Simulation summary

Formula  Symmetry  Case  Method  Remark  Result  measured
trigonal Sr3Al2TiO9  #164  -  r²SCAN  -  vibrational free energy (50 K) 61 meV/atom; vibrational free energy (100 K) 59 meV/atom; vibrational free energy (200 K) 50 meV/atom; vibrational free energy (298 K) 34 meV/atom; vibrational free energy (600 K) -55 meV/atom; vibrational free energy (1000 K) -228 meV/atom  -
trigonal Ta2WMo3  #164  -  r²SCAN  -  energy of formation -0.17 eV/atom  -
Sr2ZrTiN4  P4mm  on the lattice of Ba2ZrTiN4  TASK  -  theoretical band gap 1.71 eV  -
rhombohedral Fe4ZnGa3  #166  -  HISS  doubtful: the run may have ended in a false, metastable or unconverged electronic or spin state  density of states within about 0.2 eV of the Fermi level 0.278 states/eV per atom; spin polarisation near the Fermi level -40.31 %; largest spin moment on one atom 2.844 μB  -
tetragonal CsK2TaTe4  #121  -  r2SCAN+rVV10  -  electron density of states mass 0.85 m_e; effective density of conduction states at 300 K 2e+19 per cm³; distance to the next conduction band 0.03 eV; hole mass 0.86 m_e; hole density of states mass 0.78 m_e; effective density of valence states at 300 K 1.7e+19 per cm³  -
tetragonal Y5MgCu4 (101) surface  #123  Cu termination above Y and Cu  r²SCAN  -  surface energy 1.40 J/m2  -
alpha-trisilicon tetranitride  -  antisite nitrogen on the silicon sublattice, Wyckoff 6c, x = 0.08, y = 0.51, z = 0  r2SCAN with HSE06 band edges  further charges may be stable  transition level above valence band (-2/-3) 4.18 eV; transition level below conduction band (-2/-3) 1.95 eV  -
monoclinic Rb2PbS2  #14  -  r2SCAN+rVV10  -  mean Bader charge (Rb) 0.79 e; mean Bader charge (Pb) 0.79 e; mean Bader charge (S) -1.19 e  -
KNiGa2(PO4)3·2H2O  C2/c  -  r2SCAN+U  -  rms displacement along one axis at 0 K (K) 0.081 Å; rms displacement along one axis at 0 K (Ni) 0.043 Å; rms displacement along one axis at 0 K (Ga) 0.037 Å; rms displacement along one axis at 0 K (H) 0.139 Å; rms displacement along one axis at 0 K (P) 0.041 Å; rms displacement along one axis at 0 K (O) 0.061 Å  -
EuMnO3  Pnma  -  r2SCAN+U  -  resistivity times mean free path along worst axis 28.0 ×10⁻¹⁶ Ω m²; spin polarisation of current 100 %  -
orthorhombic KCa4(BO3)3  #40  -  r²SCAN  -  volume 11.7 Å³/atom  volume = 11.74 Å³/atom (295 K, diffraction)
cubic Cu3AsO4  #215  -  r2SCAN + spin-orbit coupling  The undoped crystal's own electrons and holes change the coefficient by 10 μV/K or more up to 10²¹ per cm³ at 300 K, up to 10²¹ at 600 K and up to 10²¹ at 900 K, and the second set's often at heavier doping and lower temperature too. Those values, of which some even have their sign reversed, hang on the overlap, and on giving electrons and holes the same relaxation time. r2SCAN can close a real gap. HSE06 gives these bands a gap of 0.36 eV  undoped conductivity over relaxation time (300 K) 47 ×10¹⁸ per Ω m s; undoped conductivity over relaxation time (600 K) 51 ×10¹⁸ per Ω m s; undoped conductivity over relaxation time (900 K) 56 ×10¹⁸ per Ω m s  -